Simulation summary

HoNiSi (space group Pnma) was studied in PBE, where its theoretical density equals 8.25 g/cm3, its energy relative to competing phases equals -41 meV atom⁻¹ and its DOS at E_F equals 0.60 per eV per atom.
Within HSE06+D3, orthorhombic Bi2TeSeI2 (space group Pmn2_1, orthorhombic) is found to have a volume of 32.5 A^3/atom.
LiAlC (space group P63mc) was studied in r2SCAN+rVV10, where its volume equals 9.8 A^3/atom.
Within r2SCAN, Ni9ZnAs2 (space group I4/mmm) is found to have a calculated bandgap energy of 0.00 eV.
hexagonal MoBeLiO3 (space group P6_3mc, hexagonal) was studied in r2SCAN+U, where its volume equals 8.6 A^3/atom.
Within r2SCAN, hexagonal HfInS2 (space group P6_3/mmc, hexagonal) is found to have a formation energy per atom of -1.23 eV/atom.
cubic RhFeF6 (space group Fm-3m, cubic) was studied in r2SCAN, where its net magnetic moment μ equals 0.00 μB per atom.
In experiments on Li2CO3 (C2/c), the optical gap is 7.5 eV (roughly, between 7.1 and 7.6 eV by the onset's assumed shape, at 295 K, by reflection electron energy loss spectroscopy). Within HSE06, monoclinic Li2CO3 is found to have a calculated direct gap E_g^dir of 7.25 eV.